DFT results

- CuCoF6 (R-3): HSE06 net magnetic moment μ 0.2 Bohr magnetons per atom
- SrNi4 (R-3m): r²SCAN mass per unit volume 5.34 g/cm³, E_compound − E_competing phases 233 meV/atom, crystal binding energy relative to isolated atoms 3.87 eV atom⁻¹
- rhombohedral MgAl2Se4 (#166): r²SCAN net magnetic moment μ 0.0 Bohr magnetons per atom
- tetragonal MnAu4 (#87): r²SCAN net magnetic moment μ 0.9 Bohr magnetons per atom [observed: saturation moment per atom 0.83 μB (Ni4Mo type, extrapolated to 0 K)]
- triclinic Li2Ti3O6 (#2): r²SCAN mass per unit volume 3.96 g/cm³, crystal binding energy relative to isolated atoms 6.12 eV atom⁻¹, DOS at the Fermi level 0.165 per eV per atom
- trigonal Sc2Al3BN6 (#156): HSE06 calculated band gap 3.6 eV
- LaRe4Ge2 (I41/amd): r²SCAN atomic volume 18 Å³ per atom
- wurtzite ZnS (#186), -1% uniaxial deformation along [0001]: HSE06@PBE calculated minimum direct band gap 3.554 eV [observed: unstrained ZnS (2H, P63mc): band gap 3.91 eV (2 K, gap at Gamma)]
- cubic IrAu (#221): r²SCAN D(E) averaged from about 0.2 eV below to about 0.2 eV above E_F 1.590 states/eV per atom, mean carrier speed at the Fermi energy 3.631 10⁵ m/s
- trigonal CaMg2As2 (#164), under 3 GPa pressure: LDA atomic volume 21 Å³ per atom [observed: CaMg2As2 (P-3m1) at ambient pressure: volume 23.26 Å³/atom (diffraction)]
- monoclinic Rb2CdP2O7 (#14): r2SCAN+rVV10 mass per unit volume 3.73 g/cm³, E_compound − E_competing phases -18 meV/atom, crystal binding energy relative to isolated atoms 4.85 eV atom⁻¹
- RbKCoH5 (Pmmm): HSE06 calculated band gap 3.1 eV